DFT results

GGA-PBEsol run on Zn2InP2 (I4/mmm) finished: formation energy = 0.01 eV atom⁻¹
HSE06 hybrid DFT run on wurtzite ZnS, from an initial WZ structure finished: formation energy = -0.94 eV atom⁻¹; vs measured: ZnS (F-43m): formation enthalpy = -205.98 kJ/mol (298 K, more stable of two crystalline forms)
r2SCAN meta-GGA run on NaNi4As3 (P4/mmm) finished: formation energy = -0.33 eV atom⁻¹
vdW-DF3-opt2 run on B2 RuAl (Pm-3m) finished: formation energy = -0.63 eV atom⁻¹; vs measured: formation enthalpy = -109 kJ/mol (calorimetry)
r2SCAN meta-GGA run on LaCoGe (P-62m) finished: formation energy = -0.41 eV atom⁻¹
HSE06 hybrid DFT run on Sr6AlGa3As8 (P1) finished: formation energy = -1.04 eV atom⁻¹
r2SCAN meta-GGA run on CeGa2Al2 (I4/mmm) finished: formation energy = -0.51 eV atom⁻¹
r2SCAN+rVV10 run on NaBiTeS (P4/nmm) finished: formation energy = -0.61 eV atom⁻¹
r2SCAN+rVV10 run on Ba2GaTiSe5 (Cmc21) finished: formation energy = -1.66 eV atom⁻¹
GGA-PBEsol run on MgCd3Zn3Te7 (R3m) finished: formation energy = -0.43 eV atom⁻¹
r2SCAN+D3(BJ) run on C6H7NS3 (P21/m) finished: formation energy = -0.04 eV atom⁻¹
r2SCAN meta-GGA run on Hf6Co7Al16 (Fm-3m) finished: formation energy = -0.54 eV atom⁻¹
GGA-PBEsol run on Sc4ZrAg (P4/mmm) finished: formation energy = -0.07 eV atom⁻¹
r2SCAN meta-GGA run on Ti4Ge4BiSb3 (P4/nmm) finished: formation energy = -0.40 eV atom⁻¹
r2SCAN+rVV10 run on ReOF4 (C2/c) finished: formation energy = -2.28 eV atom⁻¹
r2SCAN meta-GGA run on ScPd5Ga (P4/mmm) finished: formation energy = -0.72 eV atom⁻¹
GGA-PBEsol run on Sc7HfO4N4 (P4/mmm) finished: formation energy = -2.60 eV atom⁻¹
r2SCAN meta-GGA run on Ti3SnB (Pm-3m) finished: formation energy = -0.53 eV atom⁻¹
r2SCAN+rVV10 run on TbBiBr6 (C2) finished: formation energy = -1.47 eV atom⁻¹
r2SCAN meta-GGA run on Pd5Pt4Au (P4/mmm) finished: formation energy = -0.04 eV atom⁻¹
r2SCAN meta-GGA run on CoAu5Zn6 (C2/m) finished: formation energy = -0.17 eV atom⁻¹
MACE-MPA-0 (a learned potential that was trained on PBE), at its own relaxed structure and not DFT's run on rock-salt RbH (Fm-3m) finished: formation energy = -0.15 eV atom⁻¹; vs measured: formation enthalpy = -12 kcal/mol, or -0.26 eV/atom (rock-salt, 298 K)
GGA-PBEsol run on Ba2Rh2Zn (R-3m) finished: formation energy = -0.26 eV atom⁻¹
r2SCAN meta-GGA run on Mo2CoAs3 (Pnma) finished: formation energy = -0.22 eV atom⁻¹